DFT results

C15H10ClNO (P-1) by r2SCAN+rVV10 => incompressibility 14 GPa
orthorhombic TiYO3 by DFT-r2SCAN => magnetic moment 0.2 μB/atom [measured: saturation moment per atom 0.16 μB (orthorhombic GdFeO3-type perovskite, single crystal, magnetometry)]
Cd3AsCl3 (Pnma) by r2SCAN+rVV10 => ΔH_f -1.0 eV atom⁻¹
hexagonal diamond Si (P63/mmc) by r2SCAN with HSE06 band edges => p-type doping limit above the VBM -1.55 eV, n-type doping limit (E_CBM − E_F) -1.17 eV
RuCdRa2O6 (Fm-3m) by DFT-r2SCAN => minimum ruthenium–oxygen bond distance d_min 1.92 Å, minimum cadmium–oxygen bond distance d_min 2.27 Å, minimum radium–oxygen bond distance d_min 2.97 Å
Zr2Ta3Ir (P63/mmc), (10-10) surface, ending in Zr2Ta over 2 Ta by DFT-r2SCAN => half the trace of the surface stress tensor (tensile positive) 2.2 N/m
C5H6O4Zn (P2/c) by DFT-r2SCAN => r2SCAN-calculated gap in the absence of spin-orbit effects 5.35 eV
Cr2PdRbO8 (P-3) by DFT-HSE06 => maximum absolute site-projected moment within Pd spheres 0.54 μ_B